Computed values

crystal, space group, system, functional, remark, result, experiment
C4H5NO3, #19, at p = 4 GPa, r2SCAN+D3(BJ), -, V/N 7.6 A^3/atom, "C4H5NO3 (P212121) at ambient pressure: volume = 9.60 Å³/atom (295 K, diffraction)"
Zr3Ti2Al3, #193, -, DFT-r2SCAN, -, main component Vzz of the EFG tensor at Zr -4.95 ×10²¹ V/m²; EFG asymmetry parameter η at the Zr site 0.29; abs(CQ) for Zr 21.1 MHz; max. NQR freq. (Zr) 6.22 MHz; main component Vzz of the EFG tensor at Ti -1.47 ×10²¹ V/m²; EFG asymmetry parameter η at the Ti site 0.04, -
ScMn, #123, -, DFT-r2SCAN, -, formation energy -0.05 eV/atom, -
amorphous Si0.73Ca0.15Al0.12OxNy (N/(N+O) = 0.69), -, -, r2SCAN+rVV10, a learned potential made the glass, material density 2.898 g/cm3; elastic modulus 168.761 GPa; mean cation coordination number 4.294; bond length (mean) 1.890 Å; E_form -1.730 eV/atom, -
Fr5InTe4, #23, -, the RPA on the volume (on r2SCAN's orbitals), -, equilibrium volume V0 within the random phase approximation (RPA) 56.94 A^3/atom, -
TiSn6F16, #15, -, r2SCAN+rVV10, -, average phonon frequency of the Ti atoms 357 cm-1; average phonon frequency of the Sn atoms 116 cm-1; average phonon frequency of the F atoms 251 cm-1, -
AcAuAsH, P3m1, "neutral Au interstitial, 32-atom cell, from the pure elements", DFT-r2SCAN, -, defect formation enthalpy ΔHf 2.34 eV, -
TaNbPt2S6Se2, #8, (001)-plane biaxial strain: -1.5%, r2SCAN+D3(BJ), -, lowest ω_opt(Γ) (< 0 if imaginary) 54.50 cm-1, -
Ca2YCu2Al7, #166, -, DFT-r2SCAN, -, real part of the dielectric function at 633 nm -1.8; imaginary permittivity ε″ at 633 nm 25, -
KYCdSe3, #63, -, r2SCAN+rVV10, -, main component Vzz of the EFG tensor at K -0.144 ×10²¹ V/m²; EFG asymmetry parameter η at the K site 0.89; abs(CQ) for K 0.210 MHz; max. NQR freq. (K) 0.118 MHz; main component Vzz of the EFG tensor at Y 4.99 ×10²¹ V/m²; EFG asymmetry parameter η at the Y site 0.25, -
monoclinic zirconia, #14, O interstitial neighboring a Cl-for-O substitution, DFT-HSE06, Cl_O–O_i(+5) has rearranged away from the named sites; the host may rearrange around Cl_O–O_i(+5); Cl_O–O_i(+5) may not be converged, metastable ε(5+/4+) − Ev 0.79 eV; metastable Ec − ε(5+/4+) 4.42 eV, -
VPd9Au2, P4/mmm, -, DFT-r2SCAN, -, N(EF) 1.04 per eV per atom, -
YCu6Al5, #70, -, DFT-r2SCAN, -, V/N 14.2 A^3/atom, -
BaZrV2O8, #164, -, DFT-r2SCAN, -, oxygen 2p occupation number per atom 4.9; band center ε_2p − E_VBM of occupied O states -1.92 eV, -
Li3UN3, Pm-3m, -, r2SCAN+SOC, -, valence-band ΔSO 0.009 eV; SOC-induced valence-band spin splitting 0.00 meV; valence-band spin-splitting coefficient α 0.00 eV Å; CB spin splitting 0.00 meV; spin-splitting parameter α of the conduction band 0.00 eV Å, -
TiIr, #123, uniaxial strain ∥ [110]: +1.6%, r2SCAN+rVV10, -, "electronic density of states near the Fermi level (within about 0.2 eV) 0.880 states/eV per atom; mean Fermi speed 4.428 10⁵ m/s; strain energy per atom 2.287 meV per atom; uniaxial stress (+ tensile, − compressive) 3.106 GPa", -